According to r²SCAN, the (100) facet of tetragonal Y4N3 (yttrium nitride) [I4/mmm, tetragonal] (12.2 Å thick) has a computed bandgap of 0.00 eV. According to r2SCAN+SOC, hole carriers in orthorhombic TlF3 (thallium(III) fluoride) [Pnma, orthorhombic] (remark: The holes are so heavy that they may hop rather than move in bands, which the calculation assumes) has a S at carrier concentration 1e+18 cm⁻³ and T = 600 K of 875 uV/K, a S at carrier concentration 1e+19 cm⁻³ and T = 600 K of 676 uV/K, a S at carrier concentration 1e+20 cm⁻³ and T = 600 K of 478 uV/K and a S at carrier concentration 1e+21 cm⁻³ and T = 600 K of 278 uV/K. According to r²SCAN, monoclinic CaPtGe (calcium platinum germanide) [P2_1/c, monoclinic] has an average partial charge on calcium by Bader partitioning of 1.43 e, an average partial charge on platinum by Bader partitioning of -1.28 e and an average partial charge on germanium by Bader partitioning of -0.15 e. According to r²SCAN, orthorhombic Au-Ga-Sn compound Au2GaSn [Pmmn, orthorhombic] has a ρλ along the worst axis of 14.7 ×10⁻¹⁶ Ω m². According to r2SCAN+SOC, trigonal K3Ag2CeCl9 (potassium silver cerium chloride) [P-3m1, trigonal] has a valence-band spin splitting of 0.00 meV, a k-linear spin-splitting coefficient of the valence band of 0.00 eV Å, a conduction-band spin splitting of 0.00 meV and a coefficient α of the linear-in-k spin splitting in the conduction band of 0.00 eV Å. At the r²SCAN level, the (110) facet of cubic Laves phase Ni2Zr (terminated by a half layer of Ni over ZrNi) shows an azimuthally averaged tensile surface stress of 1.2 N/m. According to r2SCAN+rVV10, NiCr2O4 [Fd-3m] (remark: in the listed cell's axes, as a mean over any domains of the calculated Imma structure) has an elastic stiffness constant C11 of 261 GPa, an elastic stiffness constant C12 of 172 GPa, an elastic stiffness constant C13 of 172 GPa, an elastic stiffness constant C33 of 261 GPa, an elastic stiffness constant C44 of 82.7 GPa and an elastic stiffness constant C66 of 82.7 GPa. In the lab, it shows a C11 of 252 GPa (spinel), a C12 of 140 GPa (spinel) and a C44 of 83.5 GPa (spinel). At the r²SCAN level, cubic Ta-Nb-Mo-Cr compound TaNbMoCr [F-43m, cubic] shows a K0 of 191 GPa. At the PET-OMat-S (machine-learned potential) level, orthorhombic Mo-Al-Pt compound Mo4AlPt3 [Amm2, orthorhombic] shows a mean atomic volume of 15.4 A^3/atom. At the GGA-PBEsol level, cubic CsK3AuCl3 (cesium potassium gold chloride) [Pm-3m, cubic] (-3% (111) biaxial strain) shows a computed direct band gap of 3.965 eV. At the r2SCAN shifted to the HSE06 gap level, trigonal Ra2H3Cl [P-3m1, trigonal] shows a refractive index at 589 nm (E ⊥ c) of 2.00 and a refractive index n in the crystallographic c direction at λ = 589 nm of 1.94. According to PBE0, tetragonal sodium thiophosphate has a computed direct gap Eg^dir of 4.17 eV. Experiment gives Na3PS4 (P-421c) a band gap of 4.05 eV (powder, UV-vis diffuse reflectance).